Calculated properties

Measurements on unstrained BaO2 (I4/mmm) find a = 3.811, c = 6.822 Å (diffraction). DFT (r2SCAN) predicts that tetragonal BaO₂ (-1% strain applied along the [100] axis) (remark: doubtful: two programs disagree under PBEsol) has a lattice constant c of 6.867 Å.

DFT (r2SCAN) gives TiSi2C3 [P3m1] (+0.5% biaxial strain in the (10-10) plane) a lattice constant c of 7.907 Å, a volumetric mass density of 3.422 g/cm^3, an avg. NN distance r_NN of 1.916 Å, a shortest center-to-vertex distance in the Ti coordination polyhedron of 1.989 Å, a maximum first-shell bond length around titanium of 2.092 Å and an out-of-plane strain normal to (101̄0) of -0.239 %.

In the lab, unstrained In6WO12 (R-3) shows a = 9.472, c = 8.939 Å (diffraction). hybrid DFT (HSE06) gives In6WO12 [R-3] (+1.5% biaxial strain in the (11-20) plane) a lattice constant c of 9.083 Å, a volumetric mass density of 7.447 g/cm^3, an avg. NN distance r_NN of 2.020 Å, a shortest center-to-vertex distance in the In coordination polyhedron of 2.057 Å, a maximum first-shell bond length around indium of 2.326 Å and an out-of-plane strain normal to (112̄0) of -1.509 %.